Measured properties

| composition | unit-cell volume [Å³], experimental |
|---|---|
| Cs2PtCl4 (Cmcm, Z = 4, diffraction) | 1050 |
| ThSb (B1, Fm-3m, 8 atoms per cell) | 251 |
| MgCu2 (Fd-3m, 24 atoms per cell, diffraction) | 346 |
| TiSe2 (CdI2 type, P-3m1, Z = 1) | 65 |
| NiBi3 (orthorhombic NiBi3, Pnma, 16 atoms per cell, 300 K, Pnma setting, powder XRD) | 418 |
| Ce2Mn3Cu9P7 (P-6, 21 atoms per cell, 173 K, diffraction) | 313 |
| C11H8FN3O (Pc, Z = 2, 173 K, diffraction) | 478 |
| TiAu4 (I4/m, Z = 2, X-ray diffraction) | 166 |
| VS (NiAs type (B8), P63/mmc, 4 atoms per cell) | 57 |
| Nb6Ni16Si7 (G phase, Mg6Mn23 type, Fm-3m, 116 atoms per cell) | 1420 |
| C2H7O2N3 (P-1, 28 atoms per cell, 293 K, diffraction) | 223 |
| PuSi2 (α, ThSi2 type, I41/amd, 12 atoms per cell, Si-rich limit of variable composition, X-ray diffraction) | 216 |
| CaCu3Ti4O12 (cubic A-site-ordered perovskite, Im-3, 40 atoms per cell, 100 K, neutron powder diffraction) | 402 |
| LiNbO3 (R3c, hexagonal axes, Z = 6, single crystal, 298 K, congruent composition) | 318 |
| ThN (NaCl-type, Fm-3m, Z = 4, 298 K, recommended average) | 137 |
| Na4SiSe4 (Pnma, Z = 4, 294 K, diffraction) | 930 |